According to r²SCAN+U fit to orders, orthorhombic BeMn2O4 (#62) (transition: Curie) has a Weiss temperature θ from a fit to spin-configuration energies of -57 K.
According to r²SCAN+rVV10, tetragonal CaFH2Rb (#123) has a D_calc of 2.75 g/cc, a ΔE vs. competing phases of 10 meV per atom and a cohesive energy of 3.32 eV per atom.
According to r2SCAN meta-GGA, orthorhombic OsSiV2 (#40) has a total magnetic moment per atom of 0.00 Bohr magnetons per atom.
According to DFT (PBE), monoclinic CaO5PbSi (#15) has a theoretical Eg of 1.69 eV.
According to DFT (PBEsol), trigonal CuPdSbSn (#156) (lattice fixed to that of PdAuSnSb) has an intrinsic resistivity at 300 K of 15.3 μΩ-cm.
In the lab, unstrained Mg3Sb2 (P-3m1) shows a volume of 26.18 Å³/atom (diffraction). At the DFT (PBEsol) level, alpha-Mg3Sb2 (-1% [11-20] uniaxial strain) shows a V/N of 25.7 Å³/atom.
At the HSE06 hybrid DFT level, Ba4Bi2O (I4/mmm) shows a formation energy from the elements of -1.60 eV per atom.
At the HSE06 hybrid DFT level, hexagonal O2SSc2 (#194) shows a theoretical Eg of 3.18 eV.
In the lab, Li3Sb (Fm-3m) shows a smallest direct gap of 3.1 eV (film, optical). According to DFT (PBEsol), beta-Li3Sb (1.5 GPa) has a theoretical minimum direct band gap of 2.711 eV.
At the r²SCAN, of the electrons alone, at long wavelengths level, orthorhombic AsCuK2 (#63) shows a Δn of 0.514.
At the r2SCAN meta-GGA level, rhombohedral Co12Fe2La2Zn3 (#160) shows a D_calc of 8.20 g/cc, a ΔE vs. competing phases of 94 meV per atom, a cohesive energy of 4.18 eV per atom and an electronic DOS g(EF) of 0.57 per eV per atom.
At the DFT (PBEsol) level, CInNb2 MAX phase shows a formation energy from the elements of -0.52 eV per atom.
According to rev-vdW-DF2, tetragonal CdO3PbZn (#99) has a formation energy from the elements of -1.04 eV per atom.
According to HSE06 hybrid DFT, ZnBeO2 (Pna21) has a theoretical minimum direct band gap of 4.82 eV.
According to r2SCAN meta-GGA, hexagonal Pa5Si3 (#193) has a maximum local magnetic moment of 0.44 μ_B, a magnetic polarization J of 0.16 T, a magnitude of the spin polarization at the Fermi level of 13 % and an energy of the lowest non-ferromagnetic order relative to the ferromagnetic state of 5 meV per magnetic atom.
At the DFT (PBE) level, HAlO2 (Pmn21) (+3% biaxial strain in the (001) plane) shows a theoretical minimum direct band gap of 5.069 eV.
According to r2SCAN meta-GGA, tetragonal Hg2PbPd5 (#123) has a total magnetic moment per atom of 0.00 Bohr magnetons per atom.
According to HSE06 hybrid DFT, trigonal AgI3Li2 (#164) has a theoretical minimum direct band gap of 3.99 eV.
At the r²SCAN with independent particles and HSE06's gap, at long wavelengths level, rhombohedral BaO6SnTi2 (#160) shows a static birefringence Δn (IPA) of 0.170 and a static refractive index in the independent-particle approximation of 2.38.
At the r²SCAN+rVV10 level, double perovskite IrLa2NaO6 shows a maximum local magnetic moment of 0.82 μ_B, a magnetic polarization J of 0.00 T and an energy of the lowest non-ferromagnetic order relative to the ferromagnetic state of -2 meV per magnetic atom.
At the HSE06 hybrid DFT level, Rb2SnAs2 (Ibam) shows a theoretical minimum direct band gap of 1.87 eV.
At the r2SCAN meta-GGA level, rhombohedral B2Fe3La2O12 (#148) shows a D_calc of 4.98 g/cc, a ΔE vs. competing phases of 26 meV per atom and a cohesive energy of 6.00 eV per atom.
According to r2SCAN meta-GGA, CsRh3Pb5 (P6/mmm) has a formation energy from the elements of -0.20 eV per atom.
According to HSE06 hybrid DFT, rhombohedral B2NaO6Ta (#148) has an optical dielectric constant of 3.10, a wavenumber of the lowest optical phonon at the Γ point of 134 1/cm and a highest optical phonon frequency for q → 0 including the nonanalytic term of 1454 1/cm.